Computed values

Task: estimate the r2SCAN meta-GGA result for tetragonal NiCaGe [P4/nmm].
Answer: C$_v$(50 K) 21.6 J/(mol K), C$_v$(100 K) 48.9 J/(mol K), C$_v$(200 K) 66.6 J/(mol K), C$_v$(298 K) 70.8 J/(mol K), C$_v$(600 K) 73.8 J/(mol K) and C$_v$(1000 K) 74.4 J/(mol K)

Task: estimate the r2SCAN meta-GGA result for MgRu6As4 [P-6m2].
Answer: energy above hull (E$_{hull}$) 63 meV per atom, cohesive energy E$_c$ 4.90 eV atom⁻¹, density of states at the Fermi level 0.43 per eV per atom, bare linear specific-heat coefficient γ$_b$ 11.2 mJ/(mol K²) and density 9.36 g cm⁻³

Task: estimate the r2SCAN+rVV10 result for Hg3NbF6 [P-31m].
Answer: energy above hull (E$_{hull}$) 0.0 meV per atom, cohesive energy E$_c$ 3.77 eV atom⁻¹, density of states at the Fermi level 0.08 per eV per atom, bare linear specific-heat coefficient γ$_b$ 1.9 mJ/(mol K²), density 8.20 g cm⁻³ and formation energy with SOC -2.340 eV atom⁻¹

Q: What does r2SCAN meta-GGA give for triclinic zirconium tetrafluoride (ZrF4) [P$\bar{1}$]?
A: The S$_{vib}$(50 K) is 7.0 J/(mol K), the S$_{vib}$(100 K) is 26.5 J/(mol K), the S$_{vib}$(200 K) is 71.0 J/(mol K), the S$_{vib}$(298 K) is 108.5 J/(mol K), the S$_{vib}$(600 K) is 186.5 J/(mol K) and the S$_{vib}$(1000 K) is 248.0 J/(mol K).
In experiments on ZrF4 (C2/c), the standard entropy is 104.7 J/(mol K) (298 K).

Task: estimate the r2SCAN meta-GGA result for tetragonal YSi$_3$ [I4/mmm].
Answer: C$_v$(50 K) 16.8 J/(mol K), C$_v$(100 K) 49.2 J/(mol K), C$_v$(200 K) 80.0 J/(mol K), C$_v$(298 K) 90.0 J/(mol K), C$_v$(600 K) 97.2 J/(mol K) and C$_v$(1000 K) 98.8 J/(mol K)

Task: estimate the r2SCAN meta-GGA result for hexagonal Zr$_5$Ge$_3$ [P6$_3$/mcm].
Answer: S$_{vib}$(50 K) 16.8 J/(mol K), S$_{vib}$(100 K) 76.0 J/(mol K), S$_{vib}$(200 K) 181.6 J/(mol K), S$_{vib}$(298 K) 253.6 J/(mol K), S$_{vib}$(600 K) 388.8 J/(mol K) and S$_{vib}$(1000 K) 489.6 J/(mol K)

Task: estimate the r2SCAN meta-GGA result for KPtO3 [R-3].
Answer: energy above hull (E$_{hull}$) 49 meV per atom, cohesive energy E$_c$ 3.95 eV atom⁻¹, density of states at the Fermi level 0.07 per eV per atom, bare linear specific-heat coefficient γ$_b$ 0.85 mJ/(mol K²), density 6.31 g cm⁻³ and formation energy with SOC -0.967 eV atom⁻¹

Q: What does r2SCAN meta-GGA give for trigonal AgBa$_6$As [P$\bar{3}$1c]?
A: The energy above hull (E$_{hull}$) is 55 meV per atom, the cohesive energy E$_c$ is 2.68 eV atom⁻¹, the density of states at the Fermi level is 0.60 per eV per atom, the bare linear specific-heat coefficient γ$_b$ is 11.36 mJ/(mol K²) and the density is 3.75 g cm⁻³.

Q: What does r2SCAN meta-GGA give for orthorhombic MgCa$_3$O$_4$ [Cmmm]?
A: The C$_v$(50 K) is 12.8 J/(mol K), the C$_v$(100 K) is 62.4 J/(mol K), the C$_v$(200 K) is 134.4 J/(mol K), the C$_v$(298 K) is 164.8 J/(mol K), the C$_v$(600 K) is 189.6 J/(mol K) and the C$_v$(1000 K) is 196.0 J/(mol K).

Task: estimate the PBEsol+DMFT result for orthorhombic LaTiO3 [Pnma].
Answer: γ 13.060 mJ/(mol K²)

Q: What does r2SCAN meta-GGA give for hexagonal TlZnSm [P6$_3$/mmc] (remark: 4f levels left out)?
A: The density of states at the Fermi level is 0.42 per eV per atom, the bare linear specific-heat coefficient γ$_b$ is 2.97 mJ/(mol K²), the density is 9.74 g cm⁻³ and the N(E$_F$) with SOC is 0.42 per eV per atom.

Task: estimate the r2SCAN meta-GGA result for tetragonal AlCuPd$_2$ [I4/mmm].
Answer: energy above hull (E$_{hull}$) 0.0 meV per atom, cohesive energy E$_c$ 4.56 eV atom⁻¹, density of states at the Fermi level 0.23 per eV per atom, bare linear specific-heat coefficient γ$_b$ 2.16 mJ/(mol K²) and density 9.28 g cm⁻³

Task: estimate the r2SCAN+rVV10 result for amorphous La-Hf-Al-O (cation ratio La:Hf:Al = 47:30:23) (remark: a learned potential made the glass).
Answer: phonon entropy at 300 K 2.63 k_B per atom and E$_{ZPE}$ 63.8 meV per atom

Q: What does r2SCAN meta-GGA give for B2 MnNi [Pm-3m]?
A: The C$_p$(300 K) is 47.0 J/(mol K), the heat capacity per unit mass at 300 K is 0.414 kJ/(kg K) and the electronic heat capacity is 0.6 J/(mol K).

Q: What does r2SCAN meta-GGA give for tetragonal Al$_2$Pd$_3$Ti [P4/mmm]?
A: The energy above hull (E$_{hull}$) is 31 meV per atom, the cohesive energy E$_c$ is 4.82 eV atom⁻¹, the density of states at the Fermi level is 0.57 per eV per atom, the bare linear specific-heat coefficient γ$_b$ is 8.04 mJ/(mol K²) and the density is 7.94 g cm⁻³.

Task: estimate the r2SCAN meta-GGA result for hexagonal In$_3$Pt$_2$Zr$_3$ [P$\bar{6}$2m].
Answer: energy above hull (E$_{hull}$) 16 meV per atom, cohesive energy E$_c$ 5.25 eV atom⁻¹, density of states at the Fermi level 0.49 per eV per atom, bare linear specific-heat coefficient γ$_b$ 9.28 mJ/(mol K²), density 10.17 g cm⁻³ and formation energy with SOC -0.795 eV atom⁻¹

Q: What does r2SCAN meta-GGA give for orthorhombic Ir$_5$WZr$_6$ [Immm]?
A: The energy above hull (E$_{hull}$) is 101 meV per atom, the cohesive energy E$_c$ is 7.22 eV atom⁻¹, the density of states at the Fermi level is 0.85 per eV per atom, the bare linear specific-heat coefficient γ$_b$ is 24.1 mJ/(mol K²), the density is 13.07 g cm⁻³ and the formation energy with SOC is -0.729 eV atom⁻¹.

Task: estimate the r2SCAN, quasi-harmonic to first order, at constant pressure, with the electrons' part, if any result for ZnScGaO4 [R3m].
Answer: r2SCAN isobaric heat capacity at 300 K 135.1 J/(mol K)

Task: estimate the r2SCAN meta-GGA result for tetragonal ZnLa$_3$N$_3$ [P4/mmm].
Answer: energy above hull (E$_{hull}$) 96 meV per atom, cohesive energy E$_c$ 5.17 eV atom⁻¹, density of states at the Fermi level 0.38 per eV per atom, bare linear specific-heat coefficient γ$_b$ 6.23 mJ/(mol K²) and density 6.84 g cm⁻³

Q: What does r2SCAN meta-GGA give for tetragonal Zn$_2$CuFe [P4/mmm]?
A: The energy above hull (E$_{hull}$) is 38 meV per atom, the cohesive energy E$_c$ is 2.92 eV atom⁻¹, the density of states at the Fermi level is 0.40 per eV per atom, the bare linear specific-heat coefficient γ$_b$ is 3.72 mJ/(mol K²) and the density is 8.30 g cm⁻³.

Task: estimate the r2SCAN meta-GGA result for Ir2GeAs [Pmc21].
Answer: energy above hull (E$_{hull}$) 45 meV per atom, cohesive energy E$_c$ 5.58 eV atom⁻¹, density of states at the Fermi level 0.16 per eV per atom, bare linear specific-heat coefficient γ$_b$ 1.52 mJ/(mol K²), density 14.02 g cm⁻³ and formation energy with SOC -0.301 eV atom⁻¹

Q: What does r2SCAN meta-GGA give for hexagonal Al$_3$AuPd$_5$ [P6$_3$/mcm]?
A: The energy above hull (E$_{hull}$) is 63 meV per atom, the cohesive energy E$_c$ is 4.56 eV atom⁻¹, the density of states at the Fermi level is 0.32 per eV per atom, the bare linear specific-heat coefficient γ$_b$ is 6.75 mJ/(mol K²), the density is 10.11 g cm⁻³ and the formation energy with SOC is -0.709 eV atom⁻¹.

Task: estimate the r2SCAN+rVV10 result for orthorhombic GaY$_2$Te [Cmcm].
Answer: energy above hull (E$_{hull}$) 3 meV per atom, cohesive energy E$_c$ 4.76 eV atom⁻¹, density of states at the Fermi level 0.59 per eV per atom, bare linear specific-heat coefficient γ$_b$ 5.60 mJ/(mol K²), density 5.94 g cm⁻³ and formation energy with SOC -1.203 eV atom⁻¹

Q: What does r2SCAN meta-GGA give for tetragonal IrZr$_2$ [I4/mcm]?
A: The energy above hull (E$_{hull}$) is 33 meV per atom, the cohesive energy E$_c$ is 6.90 eV atom⁻¹, the density of states at the Fermi level is 0.97 per eV per atom, the bare linear specific-heat coefficient γ$_b$ is 6.87 mJ/(mol K²), the density is 10.19 g cm⁻³ and the formation energy with SOC is -0.733 eV atom⁻¹.
When it is measured, the Sommerfeld coefficient is 17.4 mJ/(mol K²) (by heat capacity, on a polycrystal).